rhombohedral BaCuIr2 in R3m by PET-OMat-S (machine-learned potential) (remark: without LO-TO splitting) → highest optical phonon frequency at Γ 208 cm⁻¹
trigonal Bi2Te in P-3m1 by r2SCAN+rVV10 (remark: without LO-TO splitting) → highest optical phonon frequency at Γ 137 cm⁻¹
cubic AsLi3 in Fm-3m by DFT-PBEsol (remark: without LO-TO splitting) → highest optical phonon frequency at Γ 384 cm⁻¹
CO2 in Pnma by rev-vdW-DF2 (remark: without LO-TO splitting) → highest optical phonon frequency at Γ 2331 cm⁻¹; vs expt.: CO2 (alpha-CO2 (cubic), Pa-3): highest zone-centre phonon = 2344 cm⁻¹ (film, 65 K, infrared transmission spectroscopy)
tetragonal AsLa2O2SbZn2 in P4mm by MACE-MPA-0 (machine-learned potential) (remark: without LO-TO splitting) → highest optical phonon frequency at Γ 421 cm⁻¹
trigonal Al2Ga4P5Sb in P3m1 by DFT-r2SCAN (remark: doubtful: differences from other cells or methods may come from unequal k-meshes, smearings or other settings; without LO-TO splitting) → highest optical phonon frequency at Γ 444 cm⁻¹
monoclinic CdHg2MgS4 in Pm by DFT-r2SCAN (remark: without LO-TO splitting) → highest optical phonon frequency at Γ 336 cm⁻¹
orthorhombic Cl6NPS2 in Immm by PET-OMAD-S+D3(BJ) (machine-learned potential) (remark: without LO-TO splitting) → highest optical phonon frequency at Γ 1505 cm⁻¹
BeCd4S4Se in R3m by DFT-PBEsol (remark: without LO-TO splitting) → highest optical phonon frequency at Γ 594 cm⁻¹
hexagonal Cd15Pt in P-6m2 by PET-OMAD-S (machine-learned potential) (remark: without LO-TO splitting) → highest optical phonon frequency at Γ 151 cm⁻¹
monoclinic PbSn5Te6 in C2/m by MACE-MPA-0 (machine-learned potential) (remark: without LO-TO splitting) → highest optical phonon frequency at Γ 114 cm⁻¹
MgCdHgSe3 in Imm2 by DFT-PBEsol (remark: without LO-TO splitting) → highest optical phonon frequency at Γ 282 cm⁻¹
tetragonal CaInZn2 in P4/mmm by PET-OMAD-S (machine-learned potential) (remark: without LO-TO splitting) → highest optical phonon frequency at Γ 213 cm⁻¹
SrCa2Sc6O12 in P-3 by DFT-r2SCAN (remark: has imaginary modes; without LO-TO splitting) → highest optical phonon frequency at Γ 663 cm⁻¹
tetragonal Ba3CoN2O in P4/mmm by SevenNet-0 (machine-learned potential) (remark: without LO-TO splitting) → highest optical phonon frequency at Γ 792 cm⁻¹
monoclinic HfN6Ti2Zn3 in C2/m by DFT-HSE06 (remark: without LO-TO splitting) → highest optical phonon frequency at Γ 695 cm⁻¹
monoclinic CdSnTe4Zn2 in C2/m by PET-OMat-S (machine-learned potential) (remark: without LO-TO splitting) → highest optical phonon frequency at Γ 139 cm⁻¹
orthorhombic AlAs3In3N in Pmm2, pressurized to 2 GPa by GFN1-xTB (tight binding) (remark: doubtful: it relaxed to a cell whose proportions differ from the given one's by over 8%; without LO-TO splitting) → highest optical phonon frequency at Γ 445 cm⁻¹
tetragonal Mg4Sn3Zn in P4/mmm by PET-OMAD-S (machine-learned potential) (remark: without LO-TO splitting) → highest optical phonon frequency at Γ 199 cm⁻¹
triclinic Pb3FeF9·H2O in P-1 by r2SCAN+U (remark: without LO-TO splitting) → highest optical phonon frequency at Γ 3605 cm⁻¹
vacancy-ordered double perovskite Br6Rb2Sn in Fm-3m by DFT-PBEsol (remark: without LO-TO splitting) → highest optical phonon frequency at Γ 211 cm⁻¹
trigonal Fr6SSeTe2 in P3 by DFT-r2SCAN (remark: without LO-TO splitting) → highest optical phonon frequency at Γ 366 cm⁻¹
PdRhO2 in R-3m by DFT-r2SCAN (remark: without LO-TO splitting) → highest optical phonon frequency at Γ 677 cm⁻¹; vs expt.: highest zone-centre phonon = 664 cm⁻¹ (delafossite, A1g, highest of Raman-active modes only, Raman scattering)
Ba4Se3Te in I4/mmm by PET-MAD-S 1.6+D3(BJ) (machine-learned potential) (remark: without LO-TO splitting) → highest optical phonon frequency at Γ 137 cm⁻¹